With PBEsol, we obtain for Be2C (Fm-3m) (+3% uniaxial strain along [110], other dimensions held) a static dielectric constant ε0 of 15.5.
With r²SCAN+D4, we obtain for AlOCl (Pca21) a static dielectric constant ε0 of 5.5.
With PBE, we obtain for MgCdSSe (P3m1) (-2.4% equibiaxial strain in (101̄0)) a static dielectric constant ε0 of 8.5.
With r²SCAN+rVV10, we obtain for Y₂ZnSe₄ spinel a static dielectric constant ε0 of 14.6.
Calculations on ScInAl₂N₄ (scandium indium aluminum nitride) (R3m) with PBEsol yield a static dielectric constant ε0 of 31.5.
Calculations on Tl₂ZnF₄ (thallium zinc fluoride) (I4/mmm) with r2SCAN yield a static dielectric constant ε0 of 34.4.
Calculations on WMoS4 (P-6m2) with PBE+D3(BJ) yield a static dielectric constant ε0 of 12.3.
With PBE, we obtain for SnSi₇C₈ (P3m1) a static dielectric constant ε0 of 11.0.
With r2SCAN, we obtain for BaB₂O₃F₂ (P31m) a static dielectric constant ε0 of 9.0.
Calculations on TlCuHfSe₃ (thallium copper hafnium selenide) (Cmcm) with r²SCAN+rVV10 yield a static dielectric constant ε0 of 38.8.
With PBEsol, we obtain for Al₃PAs₂ (Imm2) (-1.5% strain applied along the [010] axis) a static dielectric constant ε0 of 11.2.
Calculations on Cd₃ZnS₄ (cadmium zinc sulfide) (P4̄3m) (at 6 GPa) with LDA yield a static dielectric constant ε0 of 8.8.
With PBEsol, we obtain for Si2As2O (Cmc21) a static dielectric constant ε0 of 12.0.
In the lab, GaN (P63mc) shows a static permittivity of 8.9 (wurtzite, 298 K). Calculations on hexagonal gallium mononitride with PBE yield a static dielectric constant ε0 of 10.9.
Measurements on unstrained SnS2 (P-3m1) find a static permittivity of 6.2 (along c). Calculations on SnS2 (I-42d) (+2.4% biaxial strain in the (001) plane, other dimensions held) with PBE yield a static dielectric constant ε0 of 8.5.
With PBEsol, we obtain for CsYTe2 (R-3m) a static dielectric constant ε0 of 13.3.